Simulation summary

Q: What does PBEsol+DMFT give for HfCo2In (Immm)?
A: The γ_el is 30.520 mJ/(mol K²).

Task: estimate the PBEsol+DMFT result for Sc3FeRu2Si3 (Amm2).
Answer: γ_el 11.826 mJ/(mol K²)

Task: estimate the r²SCAN result for Ta2PtCu (Pmm2).
Answer: energy above the ground-state hull 87 meV atom⁻¹, E_coh 6.69 eV/atom, electronic density of states at the Fermi level N(E_F) 0.63 per eV per atom, γ_bare 5.96 mJ/(mol K²), calculated density 16.29 g/cm^3 and formation energy with SOC -0.320 eV/atom

Task: estimate the r²SCAN result for La3Au3Al (C2/m).
Answer: energy above the ground-state hull 49 meV atom⁻¹, E_coh 4.48 eV/atom, electronic density of states at the Fermi level N(E_F) 0.83 per eV per atom, γ_bare 13.72 mJ/(mol K²), calculated density 9.41 g/cm^3 and formation energy with SOC -0.847 eV/atom

Task: estimate the PBEsol+DMFT result for the (110) surface of Heusler TiCo2Si (t_film = 4.0 Å).
Answer: γ_el 12.100 mJ/(mol K²)

In experiments on Zn2Te3O8 (C2/c), the standard entropy is 299.3 J/(mol K) (powder, 298.15 K, relaxation calorimetry).
Task: estimate the r²SCAN result for zincospiroffite (Zn2Te3O8).
Answer: S_vib(50 K) 31 J/(mol K), S_vib(100 K) 94 J/(mol K), S_vib(200 K) 208 J/(mol K), S_vib(298 K) 302 J/(mol K), S_vib(600 K) 499 J/(mol K) and S_vib(1000 K) 656 J/(mol K)

Task: estimate the r²SCAN result for RhIr2 (P-3m1).
Answer: energy above the ground-state hull 10 meV atom⁻¹, E_coh 6.58 eV/atom, electronic density of states at the Fermi level N(E_F) 0.92 per eV per atom, γ_bare 6.51 mJ/(mol K²), calculated density 19.21 g/cm^3 and formation energy with SOC -0.024 eV/atom

Task: estimate the PBEsol+DMFT result for Zr4HfCrN6 (C2/m).
Answer: γ_el 36.44 mJ/(mol K²)